r2SCAN+SOC gives conduction-band electrons in orthorhombic PdP₂O₆ (space group Pmna) (remark: The electrons are so heavy that they may hop rather than move in bands, which the calculation assumes) a highest power factor normalised by the relaxation time at 300 K of 9.6 ×10¹⁰ W/(m K² s), a highest power factor normalised by the relaxation time at 600 K of 10 ×10¹⁰ W/(m K² s) and a highest power factor normalised by the relaxation time at 900 K of 8.8 ×10¹⁰ W/(m K² s). r2SCAN+rVV10 gives cubic PbSe(110) covered by cubic Laves phase ZrW₂(110) (remark: this method failed a lab check: work of separation) a work of separation W_sep of 2.52 J m⁻². r2SCAN+U gives CuNiFe4O8 (space group C2/m) a copper electric field gradient (Vzz) of -18.8 ×10²¹ V/m², an asymmetry parameter of the electric field gradient at Cu of 0.04, an unsigned quadrupole coupling constant (QCC) of Cu of 99.8 MHz, a highest Cu NQR frequency of 49.9 MHz, a nickel electric field gradient (Vzz) of 2.43 ×10²¹ V/m² and an asymmetry parameter of the electric field gradient at Ni of 0.05. r2SCAN gives tetragonal YPd₂Cu (space group I4/mmm) an optical dielectric constant (real part, 633 nm) of 3.3 and an imaginary dielectric function ε2(633 nm) of 16. r2SCAN gives rhombohedral Sr₃GaN₃ (space group R3m) an average atomic basin volume of strontium from Bader analysis of 19.6 Å³, an average atomic basin volume of gallium from Bader analysis of 15.0 Å³ and an average atomic basin volume of nitrogen from Bader analysis of 21.8 Å³. r2SCAN predicts that tetragonal Ba₉Ge₄O (space group I4/m) (T = 300 K) has a wavenumber below which modes carry 50% of the heat in a polycrystal with 100 nm grains of 26 cm^-1 and a wavenumber below which modes carry 90% of the heat in a polycrystal with 100 nm grains of 98 cm^-1. r2SCAN predicts that LaNb on top of amorphous ZrO₂ (remark: a learned potential made the glass) has a work function Φ of the detached electrode of 2.783 eV and an unrelaxed work of separation of 3.370 J m⁻². r2SCAN+DMFT at 600 K with a fixed double counting, paramagnetic gives tetragonal Fe₂Rh₃Al₅ (space group P4/mmm) (double counting: fixed, bands: r2scan, kelvin: 600) a DMFT gap in the paramagnetic phase of 0.0 eV, a maximum persistent local moment μ_loc (one Cartesian component, paramagnetic DMFT) of 0.49 μ_B and a maximum root-mean-square z component of the instantaneous local moment in DMFT of 1.69 μ_B. r2SCAN predicts that rhombohedral Bi₂MgSnO₆ (space group R3) (T = 300 K) has a wavenumber below which modes carry 50% of the heat in a polycrystal with 100 nm grains of 50 cm^-1 and a wavenumber below which modes carry 90% of the heat in a polycrystal with 100 nm grains of 162 cm^-1. r2SCAN gives NaCuSn2 (space group Cmcm) a cell volume per atom of 22.6 Å³/atom. PBEsol gives the Vac_Mo[0] defect in a sheet of WMo₂O₈ (supercell of 33 atoms) (remark: doubtful: a missing or small moment may come from starting with too little spin, or none) a vacuum work function of 6.11 eV. r2SCAN+U gives tetragonal Ra₂CuPoO₆ (space group I4/mmm) an E_above_hull of 10 meV/atom, a crystallographic density Dx of 9.04 g/cm³ and a formation energy E_f calculated with spin–orbit coupling (SOC) of -1.725 eV per atom. r2SCAN+rVV10 predicts that MgTe (space group R-3m) has an energy spacing of the two uppermost valence bands of 0.38 eV. r2SCAN+SOC gives electrons in WMo3Te2S6 (space group P-6m2) (remark: The undoped crystal's own electrons and holes change the coefficient by 10 μV/K or more up to 10²⁰ per cm³ at 300 K, up to 10²⁰ at 600 K and up to 10²¹ at 900 K, and the second set's often at heavier doping and lower temperature too. Those values, of which some even have their sign reversed, hang on the overlap, and on giving electrons and holes the same relaxation time. r2SCAN can close a real gap) a Seebeck coefficient (1e+18 cm⁻³ doping, 600 K) of 10 μV/K, a Seebeck coefficient (1e+19 cm⁻³ doping, 600 K) of 8 μV/K, a Seebeck coefficient (1e+20 cm⁻³ doping, 600 K) of -9 μV/K and a Seebeck coefficient (1e+21 cm⁻³ doping, 600 K) of -53 μV/K. HSE06+D3 predicts that tetragonal LaAgSb₂ (space group P4/nmm) has a unit-cell edge length a of 4.313 Å and a unit-cell parameter c of 10.670 Å. In the lab, LaAgSb2 (P4/nmm) shows a = 4.391, c = 10.848 Å (tetragonal ZrCuSi2-type, powder XRD). r2SCAN+rVV10 predicts that triclinic C₁₅H₁₂F₂O₂ (space group P-1) has a rigidity modulus of 4.3 GPa, a Young's modulus (Y) of 11.5 GPa, a Poisson's ratio of 0.35, a crystallographic density Dx of 1.47 g/cm³, a bulk modulus −V(∂P/∂V) of 12.1 GPa and a Ranganathan–Ostoja-Starzewski anisotropy index of 4.0. r2SCAN gives tetragonal Fe₅Co₃ (space group P4/mmm) a Fermi-level density of states of 0.35 per eV per atom. r2SCAN predicts that monoclinic MgSiAsP (space group Cc) has a clamped-ion dielectric permittivity ε(∞) of 8.22, a lattice contribution to the static dielectric constant of 2.28, a refractive index n of 2.87, a double refraction of 0.064, a sub-gap reflectivity R of 0.233 and an optical polarizability of 14.9 Å³ per formula unit. optB88-vdW predicts that monoclinic Sn₂ZrF₈ (space group C2/m) has a hole effective mass (harmonic mean over directions) of 1.067 m0. HSE06 predicts that tetragonal Ca₄Hf₃O₁₀ (space group I4/mmm) (remark: doubtful: two programs disagree under PBEsol) has a unit-cell parameter c of 28.19 Å. r2SCAN predicts that the (001) surface of SrRhAs (space group P213) (6.5 Å film) has a surface energy γ of 1.06 J m⁻². r2SCAN+U gives triclinic Tl₂ZnPu₃O₁₂ (space group P-1) a closest Pu–O contact distance of 1.84 Å, a closest Zn–O contact distance of 2.03 Å and a closest Tl–O contact distance of 2.69 Å. r2SCAN gives monoclinic BeAl₄SbAs₃Te (space group Cm) a rigidity modulus of 41 GPa and a Young's modulus (Y) of 102 GPa. r2SCAN gives orthorhombic Ra₂Ge (space group Pnma) an imaginary part of the interband dielectric function at 3 eV of 11 and an imaginary part of the interband dielectric function at 5 eV of 3.0. PBEsol gives cubic PdTe (space group Fm-3m) (biaxially strained by +1.5% in the (001) plane, cell otherwise fixed) a min. optical phonon freq. at Γ (imag. as negative) of 126.2 cm^-1. HSE06 gives hexagonal Pt₂Al (space group P6₃/mmc) a cell volume per atom of 14.7 Å³/atom. r2SCAN gives a-Hf₀.₅₇Al₀.₄₃O₁.₅₁N₀.₁₉ (remark: a learned potential made the glass) a static relative permittivity of 14.879. r2SCAN+SOC predicts that monoclinic CsKTl₂Br₄ (space group P2/m) has a spin splitting of the valence band of 0.00 meV, a valence-band spin-splitting coefficient α of 0.00 eV Å, a conduction-band spin splitting of 0.00 meV and a k-linear conduction-band spin-splitting coefficient of 0.00 eV Å. r2SCAN with HSE06 band edges gives the Mg_Sb defect in valentinite (Sb₂O₃) (remark: further charges may be stable) a charge-state transition level (0/−) referenced to the VBM of 0.39 eV and a charge-state transition level (0/−) under the CBM of 2.81 eV. HSE06+SOC predicts that trigonal BiTeI (space group P3m1) has an intrinsic Seebeck coefficient along the a axis at 300 K of -181 μV/K, an intrinsic Seebeck coefficient along the a axis at 600 K of -125 μV/K, an intrinsic Seebeck coefficient along the a axis at 900 K of -107 μV/K, a thermopower S (undoped, c direction, 300 K) of 210 μV/K, a thermopower S (undoped, c direction, 600 K) of 187 μV/K and a thermopower S (undoped, c direction, 900 K) of 210 μV/K. r2SCAN gives orthorhombic Sc₂RhIrGa₄ (space group Amm2) a rigidity modulus of 36.0 GPa, a Young's modulus (Y) of 98.7 GPa, a Poisson's ratio of 0.37, a crystallographic density Dx of 8.30 g/cm³, a bulk modulus −V(∂P/∂V) of 125 GPa and a Ranganathan–Ostoja-Starzewski anisotropy index of 3.6. r2SCAN predicts that rhombohedral Fr₄CaMg₃F₁₂ (space group R-3m) has a closest Mg–F contact distance of 1.98 Å, a closest Ca–F contact distance of 2.31 Å and a closest Fr–F contact distance of 3.08 Å.